First-principles data

crystal & symmetry & case & experiment & functional & remark & result \\
\hline
ZrF4 & Fddd & on the lattice of PtF4 & unstrained ZrF4 (phase not stated): refractive index = 1.59 (monoclinic) & GGA-PBEsol & - & lowest Γ-point phonon frequency excluding acoustic modes (imaginary reported as negative) 93.13 cm⁻¹; mean electronic dielectric constant ε_∞ 2.749; long-wavelength index of refraction (isotropic average) 1.658 \\
Hf3ZrAu2 & P4mm, tetragonal & - & - & r²SCAN & metallic, and in good metals electrons carry most of the heat & Pugh's ratio B/G 2.30; v_l 3.98 km s⁻¹; transverse sound velocity 2.09 km s⁻¹; Debye sound velocity v_D 2.34 km s⁻¹; Debye temperature (Θ_D) 254 K; minimum lattice thermal conductivity κ_min 0.61 W/m·K \\
TiMo5 & P-3m1, trigonal & - & - & RPA@r2SCAN & - & E_f -0.10 eV atom⁻¹ \\
Nd2Co2SiC & Immm & - & - & r²SCAN & - & ε_1 at 633 nm 1.9; imaginary part of the dielectric function at 633 nm 17 \\
LuB6O9(OH)3 & R3c, rhombohedral & - & - & r²SCAN & - & electron mass m* in the basal (ab) plane 0.67 m_e; electron effective mass along the c axis 0.80 m_e \\
Ni5Ga4Al & P4/mmm, tetragonal & - & - & r²SCAN & - & CIELAB lightness 71; redness (a*) -7; b* -2; chroma C* 7 \\
Si2AsP & P-6m2, hexagonal & - & - & rev-vdW-DF2 & - & magnetic moment 0.00 μB/atom \\
O3-NaRhO2 & - & - & - & r²SCAN & - & electric field gradient V_zz at O -4.32 ×10²¹ V/m²; (V_xx − V_yy)/V_zz at the O site 0.00; magnitude of C_Q(O) 2.67 MHz; highest-frequency O NQR line 0.802 MHz \\
W2O3(PO4)2 & Pnma, orthorhombic & Sb-for-W substitution, multiplicity 4, Wyckoff letter c, fractional position 0.2, 0.25, 0.6 & - & r2SCAN with HSE06 band edges & - & emission FWHM at 300 K for hole capture in charge state -1 0.76 eV \\
RuCo3Ni3 & R3m, rhombohedral & +2.25% (0001) biaxial strain & - & mTASK & - & spin polarisation in the vicinity of the Fermi level -60.48 %; highest spin moment of any atom 2.156 μ_B \\
delta′-NbN & P63/mmc, hexagonal & - & NbN (Fm-3m): band gap = 0 eV (a metal, no gap) & r2SCAN+rVV10 & - & calculated band gap 0.00 eV \\
ScPtP & Pnma & - & - & r²SCAN & - & abs. cross section per particle volume (small sphere in water, 400–700 nm) 10 μm²/μm³; abs. cross section per particle volume (small sphere in water, 700–1350 nm) 2.9 μm²/μm³ \\